Calculated properties

| Compound | Space group | Case | Theory | Remark | Result | experimental value |
|---|---|---|---|---|---|---|
| tetragonal V3Te2 | I4/mmm, No. 139 | ultrathin sheet, layer count 3 | r2SCAN+D3(BJ) | doubtful | cleavage energy 0.6 J/m² | - |
| triclinic TaI2Cl3 | P-1, No. 2 | self-localized electron | r2SCAN+rVV10 | - | trapping energy E_trap 0.10 eV; level depth from the CBM (E_CBM − E) 0.24 eV; lattice deformation energy 0.14 eV | - |
| CoNi2Rh | I4/mmm | - | r²SCAN | - | nearest-neighbour Co–Rh distance 2.52 Å; nearest-neighbour spacing d(Ni–Ni) 2.52 Å | - |
| tetragonal MgCsRbBr2Cl2 | I4mm, No. 107 | - | r²SCAN | - | average electronic part of the relative permittivity 2.695; directionally averaged long-wavelength refractive index 1.641; optical birefringence (extraordinary minus ordinary) -0.003 | - |
| monoclinic InPt2F8 | C2/m, No. 12 | +3% (010) biaxial strain | PBEsol | - | atomic volume 16 Å^3/atom | - |
| fergusonite TaLuO4 | C2/c, No. 15 | Lu 4d5/2 core level | HSE06 | - | EB measured from E_VBM 187.79 eV | - |
| orthorhombic Cd2AgBaNa2P3 | C222_1, No. 20 | - | r²SCAN | - | r2SCAN gap to mean electron mass ratio Eg/me* 5.6 eV/mₑ | - |
| monoclinic Ga3Mg6Si2Ge | C2, No. 5 | - | PBEsol | without LO-TO splitting | top zone-centre optical mode 329 cm^-1 | - |
| triclinic Ga3Fe3Si2 | P-1, No. 2 | - | r²SCAN | - | magnetization M 0.0 μB per atom | - |
| monoclinic PbNbK8As5 | C2/c, No. 15 | - | r2SCAN+rVV10 | - | mean Bader charge on potassium atoms 0.75 e; mean Bader charge on niobium atoms 1.30 e; mean Bader charge on lead atoms 0.06 e; mean Bader charge on arsenic atoms -1.47 e | - |
| Bi2O2(SO3) | P1 | holes | HSE06 + spin-orbit coupling | - | S (300 K, doping 1e+18 cm⁻³) 511 μV K⁻¹; S (300 K, doping 1e+19 cm⁻³) 315 μV K⁻¹; S (300 K, doping 1e+20 cm⁻³) 137 μV K⁻¹; S (300 K, doping 1e+21 cm⁻³) 44 μV K⁻¹ | - |
| AlSiBON glass (20.5 at.% Al, 13.8 at.% Si, 7.5 at.% B, 35.5 at.% O and 22.7 at.% N) | - | - | r2SCAN with HSE06's shift | a learned potential made the glass | calculated Tauc band gap 5.302 eV; optical constant n at 633 nm 1.775 | - |
| monoclinic V3LaO9 | P2_1/m, No. 11 | zirconium atom occupying a lanthanum lattice site, defect formation energy minimized over growth conditions | r2SCAN with HSE06 band edges | - | defect formation energy E^f for a mid-gap Fermi level 1.33 eV | - |
| hexagonal GaCdSm | P-62m, No. 189 | - | r2SCAN + spin-orbit coupling | The undoped crystal's own electrons and holes change the coefficient by 10 μV/K or more up to 10²⁰ per cm³ at 300 K, up to 10²¹ at 600 K and up to 10²¹ at 900 K, and the second set's often at heavier doping and lower temperature too. Those values, of which some even have their sign reversed, hang on the overlap, and on giving electrons and holes the same relaxation time. r2SCAN can close a real gap. In the DFT code and without spin-orbit coupling, HSE06 gives these bands no gap | intrinsic thermopower at 300 K with a scattering rate proportional to the density of states 0 μV K⁻¹; intrinsic thermopower at 600 K with a scattering rate proportional to the density of states -2 μV K⁻¹; intrinsic thermopower at 900 K with a scattering rate proportional to the density of states -3 μV K⁻¹ | - |
| orthorhombic Zn5Rh | Immm, No. 71 | (011) slab, terminated by half a layer of Zn over Zn and Zn | r²SCAN | - | electron work function 4.5 eV | - |
| tetragonal AlRh2La2Si | P4mm, No. 99 | in the La2Co2AlSi lattice | PET-OMat-S (machine-learned potential) | - | lowest optical-branch frequency at the BZ center (negative for an imaginary mode) 97.28 cm^-1 | - |
| orthorhombic Ga4RhSr | Pmma, No. 51 | - | r²SCAN | - | atomic volume 19 Å^3/atom | - |
| monoclinic RuHgCl6 | C2/m, No. 12 | - | r2SCAN+rVV10 | - | magnetization M 0.0 μB per atom | - |
| LaPdBi | F-43m | - | r2SCAN and r2SCAN+rVV10 | signs depend on the cell's orientation | ionic Pockels tensor component r41^ion 0.02 pm/V | - |
| tetragonal Au2Cu4Ni | I4/mmm, No. 139 | - | r²SCAN | - | reflectance at 450 nm 61 %; reflectance at 550 nm 63 %; reflectance at 633 nm 63 %; reflectance at 650 nm 62 % | - |
| orthorhombic AgSr2 | Pnnm, No. 58 | under 4 GPa | HSE06 | - | lowest optical-branch frequency at the BZ center (negative for an imaginary mode) 15.83 cm^-1 | - |
| CuC3N3H4Br | P-1 | - | r2SCAN+rVV10 shifted to the HSE06 gap | - | direct absorption edge (α = 1 μm⁻¹) 3.97 eV; calculated energy difference ΔE (absorption onset minus band gap) 0.09 eV; direct absorption edge (α = 10 μm⁻¹) 4.33 eV; α at 589 nm (direct transitions only) 0.00 per μm; η_max of an ideal 0.5 μm thick solar cell (direct transitions only) 0.0 % | - |
| Ti2RhIn | P4/mmm | - | r²SCAN | - | elastic stiffness C11 265 GPa; elastic stiffness C12 66.4 GPa; elastic stiffness C13 77.6 GPa; elastic stiffness C33 212 GPa; elastic stiffness C44 69.4 GPa; elastic stiffness C66 47.8 GPa | - |
| monoclinic MoHgO4 | C2/c, No. 15 | under uniaxial strain of +0.8% in the [100] direction | PBEsol | - | atomic volume 14 Å^3/atom | unstrained MoHgO4 (C2/c): volume = 13.58 Å³/atom (diffraction) |